| crystal | symmetry | case | functional | remark | result | experiment |
|---|---|---|---|---|---|---|
| Mg4IrPt2 | R-3m | - | DFT-r2SCAN | - | Im ε_inter at ħω = 0.5 eV 66; Im ε_inter at ħω = 0.75 eV 55; Im ε_inter at ħω = 1 eV 46; Im ε_inter at ħω = 1.25 eV 33; Im ε_inter at ħω = 1.5 eV 28; Im ε_inter at ħω = 2 eV 17 | - |
| Zn4SeS3 | I-42m | temperature: 300 | DFT-r2SCAN | - | κL along the highest-κ direction at 300 K (r2SCAN, BTE) 23.75 W/(m K); mean κ_lat at 300 K with no phonon–isotope scattering (r2SCAN phonon BTE) 24.12 W/(m K); four-phonon scattering fraction for heat-carrying modes at 300 K from the Boltzmann transport equation with r2SCAN 16.0 %; cutoff MFP giving half of the total lattice thermal conductivity at 300 K by the BTE with the r2SCAN meta-GGA 256.1 nm; r2SCAN-BTE κl ∥ a at 300 K 22.15 W/(m K); b-axis lattice thermal conductivity at 300 K from the Boltzmann transport equation with r2SCAN 22.15 W/(m K) | - |
| monoclinic magnesium wolframate | - | Br on the O site (next to 1 W), sublattice concentration 1/16 | DFT-r2SCAN | doubtful: differences from other cells or methods may come from unequal k-meshes, smearings or other settings | max. atomic spin moment ms 0.423 μ_B | - |
| TaNiGe | P4/nmm | - | DFT-r2SCAN | - | average interband contribution to Im(ε) in the 800–2500 nm range 32 | - |
| HfTiS₃Se | #8 | shear strain of +5.4% between the [001] and [010] directions | r2SCAN+rVV10 | - | computed smallest direct gap 0.461 eV | - |
| Cu3Zn(OH)6Cl2 | R-3m | - | r2SCAN+U | - | E above hull 0.0 meV/atom; crystal density 3.76 g/cm3 | - |
| Heusler Pd₂MnSn | - | - | rVV10 | - | spin contribution to the Mn magnetic moment 3.91 μ_B | ordered moment 4.23 μB (for Mn, magnetic and neutron diffraction study) |
| Au₅GaAl | #74 | - | DFT-r2SCAN | - | absolute value of eQV_zz/h at the aluminum nucleus 2.61 MHz; Al NQR frequency ν_NQR (highest line) 0.746 MHz | - |
| YScAs | #139 | - | DFT-r2SCAN | - | DOS at the Fermi level 0.87 per eV per atom | - |
| RuFe₂ZnC | #123 | P = 10 GPa | DFT-r2SCAN | - | density of states N(E) averaged over approximately EF ± 0.2 eV 0.579 states/eV per atom; spin polarization around the Fermi energy -53.96 %; max. atomic spin moment ms 2.288 μ_B | - |
| ScMgIn₂ | #123 | - | DFT-r2SCAN | - | absolute value of eQV_zz/h at the magnesium nucleus 3.30 MHz; Mg NQR frequency ν_NQR (highest line) 0.989 MHz; principal EFG component Vzz at the In site 10.6 ×10²¹ V/m²; In quadrupolar asymmetry parameter ηQ 0.92; absolute value of eQV_zz/h at the indium nucleus 198 MHz; In NQR frequency ν_NQR (highest line) 30.6 MHz | - |
| Mg₁₂In₃Al | #123 | - | DFT-r2SCAN | - | Im ε_inter at ħω = 3 eV 5.9; Im ε_inter at ħω = 5 eV 0.99 | - |
| CaCuGa₆ | #123 | - | DFT-r2SCAN | metallic, and in good metals electrons carry most of the heat | ratio of bulk modulus to shear modulus 2.66; P-wave velocity VP 4.26 km s⁻¹; shear sound velocity 2.13 km s⁻¹; average elastic wave velocity vm 2.39 km s⁻¹; Debye temperature θD 270 K; lower limit of lattice thermal conductivity 0.68 W/(m K) | - |
| HoSnF₇ | #4 | - | r2SCAN0 | - | electronic part of the relative permittivity (εel) 2.05; min. optical phonon freq. (Γ point) 33 cm-1; max. Gamma-point phonon frequency (incl. LO/TO splitting) 670 cm-1 | - |
| PZT 40/60 | #25 | Cl interstitial defect | r2SCAN, against HSE06's band edges | - | acceptor transition level relative to the valence band maximum 0.81 eV; deepest defect transition level, from the nearer of the VBM and CBM 0.81 eV | - |
| C₂₀H₁₈Cl₄N₈Pd₂ | #2 | - | r2SCAN+rVV10 | - | mean Pd Bader volume 19.0 Å³; mean C Bader volume 10.5 Å³; mean N Bader volume 10.5 Å³; mean H Bader volume 5.8 Å³; mean Cl Bader volume 31.6 Å³ | - |
| BaScPuO₆ | #163 | - | DFT-HSE06 | - | computed VBM–CBM gap 3.13 eV | - |
| SrIrGeSi₂ | #107 | - | DFT-r2SCAN | - | Drude plasma energy ħΩ_p 4.05 eV; rms Fermi velocity ⟨v_F²⟩^(1/2) 5.82 ×10⁵ m/s; interconnect figure of merit ρλ 18.6 ×10⁻¹⁶ Ω m²; ħω_p,min 3.81 eV; max. plasma freq. 4.48 eV; resistivity–mean free path product along the best axis 15.2 ×10⁻¹⁶ Ω m² | - |
| chalcopyrite silver selenogallate | #122 | electron carriers | HSE06 + SOC | - | Seebeck coefficient (1e+18 cm⁻³ doping, 900 K) -375 μV/K; Seebeck coefficient (1e+19 cm⁻³ doping, 900 K) -190 μV/K; Seebeck coefficient (1e+20 cm⁻³ doping, 900 K) -65 μV/K | - |
| LaMgInTe₃ | #63 | - | r2SCAN+rVV10 | elastically unstable | crystal density 5.26 g/cm3 | - |
| Mn₁₃Si₂ | #2 | - | DFT-r2SCAN | - | largest sphere-integrated spin magnetisation 3.51 μ_B | - |
| Li₂FeOsO₆ | #146 | - | r2SCAN+U | - | magnetic moment at the Fe site 3.86 μ_B; magnetic moment at the Os site -0.37 μ_B | - |
| La5In2Si | Pbam | - | DFT-r2SCAN | - | formation energy -0.56 eV/atom | - |
| ScTaS₄ | #10 | - | r2SCAN+rVV10 | - | volume per atom 21.2 A^3/atom | - |